First-principles data

Q: What does hybrid DFT (HSE06) give for monoclinic La2SiO5 [P21/c, #14]?
A: The calculated band gap is 6.23 eV.
Experiment gives it an optical gap of 4.94 eV (undoped, indirect-allowed Tauc plot, diffuse reflectance).

Q: What does r²SCAN+rVV10 give for Zn(BF4)2 [C2/c]?
A: The calculated band gap is 7.12 eV.

Task: estimate the DFT (r2SCAN) result for orthorhombic LuFeH5 [Cmcm, #63].
Answer: calculated band gap 1.50 eV

Task: estimate the DD-r²SCANH with spin-orbit coupling result for orthorhombic Rb2PtS2 [Immm, #71].
Answer: calculated band gap 2.97 eV

Task: estimate the GW (G0W0@r²SCAN) result for BeSc2S4 [Fd-3m].
Answer: calculated band gap 1.97 eV

Task: estimate the r²SCAN+SOC result for LiCu3TiSe4 [P-43m].
Answer: calculated band gap 1.46 eV
In the lab, it shows a band gap of 1.86 eV (powder, diffuse reflectance).

Task: estimate the hybrid DFT (HSE06) result for monoclinic Cs4U3Si4O17 [Cm, #8].
Answer: calculated band gap 2.40 eV

Task: estimate the HSE06+D3 result for tetragonal Na2MnGe2Se6 [I4/mcm, #140] (remark: D3 may have made this false).
Answer: calculated band gap 2.35 eV
As measured, Na2MnGe2Se6 (I4/mcm) has an optical gap of 1.93 eV (an indirect gap, at an unstated temperature, by UV-vis-NIR spectroscopy).

Q: What does DFT (r2SCAN) give for monoclinic Mg2Ir2Sn [C2/c, #15]?
A: The calculated band gap is 0.00 eV.

Q: What does hybrid DFT (HSE06) give for rhombohedral Fe5Co2Ni [R3m, #160] (+1.2% biaxial strain parallel to (0001))?
A: The calculated band gap is 0.00 eV.

Q: What does r²SCAN+rVV10 give for triclinic C10H4Cl5NO2S [P-1, #2] (under uniaxial strain of -3% in the [001] direction)?
A: The calculated band gap is 2.32 eV.

Task: estimate the DFT (r2SCAN) result for rhombohedral CsRbRe2O8 [R-3m, #166].
Answer: calculated band gap 4.89 eV

Q: What does evGW@r²SCAN give for monoclinic Li2Tl2STe3 [C2, #5] (-0.5% biaxial strain parallel to (001))?
A: The calculated band gap is 1.67 eV.

Q: What does hybrid DFT (HSE06) give for monoclinic InB3Sb2As2 [Cm, #8]?
A: The calculated band gap is 0.00 eV.

Task: estimate the hybrid DFT (HSE06) result for tetragonal Pt3Pd [I4/mmm, #139] (+1.5% biaxial strain parallel to (001)).
Answer: calculated band gap 0.00 eV

Task: estimate the DFT-PBEsol result for CsRbCd2P2 [P-3m1].
Answer: calculated band gap 0.30 eV

Q: What does hybrid DFT (HSE06) give for monoclinic Fe8Os8Al28Si3 [P2, #3]?
A: The calculated band gap is 0.00 eV.

Task: estimate the optB88-vdW result for monoclinic SnPtS3Se [Cm, #8].
Answer: calculated band gap 0.45 eV

Q: What does hybrid DFT (HSE06) give for Ca3SmSb3 [Cc] (remark: 4f levels left out)?
A: The calculated band gap is 0.86 eV.

Task: estimate the hybrid DFT (HSE06) result for InGaZnO4 [R3m] (at 5 GPa).
Answer: calculated band gap 3.14 eV
Experimentally, InGaZnO4 (R-3m) at ambient pressure has a band gap of 3.27 eV (powder, optical gap).

Q: What does evGW0@r²SCAN give for orthorhombic B5N3PAs [Imm2, #44] (at p = 4 GPa)?
A: The calculated band gap is 1.32 eV.

Q: What does hybrid DFT (HSE06) give for trigonal InSnSe3 [P-31m, #162]?
A: The calculated band gap is 0.72 eV.

Q: What does BLYP give for monoclinic TaNSe [C2/m, #12]?
A: The calculated band gap is 0.56 eV.

Task: estimate the BLYP result for Ti4CoNiAl5 [Pm] (-3% biaxial strain in the (010) plane).
Answer: calculated band gap 0.00 eV

Q: What does DFT (r2SCAN) give for tetragonal La2RhAu3Ge4 [P-4m2, #115]?
A: The calculated band gap is 0.00 eV.

Q: What does HSE06+D3 give for monoclinic I2Br [C2, #5] (under uniaxial strain of +1% in the [100] direction) (remark: doubtful: it relaxed to a cell whose proportions differ from the given one's by over 8%)?
A: The calculated band gap is 2.27 eV.

Q: What does hybrid DFT (HSE06) give for orthorhombic Ga2SiO5 [Pnma, #62] (at p = 6 GPa)?
A: The calculated band gap is 5.70 eV.

Task: estimate the optB88-vdW result for orthorhombic V2Cu [Fmmm, #69] (+2.4% equibiaxial strain in (001), other strain components zero).
Answer: calculated band gap 0.00 eV

Task: estimate the DFT (r2SCAN) result for orthorhombic Ga2AlN2P [Imm2, #44] (+1.5% equibiaxial strain in (100), other strain components zero).
Answer: calculated band gap 0.35 eV

Task: estimate the r²SCAN+rVV10 result for monoclinic Rb2Sc2HfS6 [C2/m, #12].
Answer: calculated band gap 1.96 eV

Q: What does hybrid DFT (HSE06) give for triclinic C17H18O [P-1, #2]?
A: The calculated band gap is 4.56 eV.

Task: estimate the r²SCAN+rVV10 result for monoclinic FeIn2SiSe6 [C2/c, #15].
Answer: calculated band gap 0.66 eV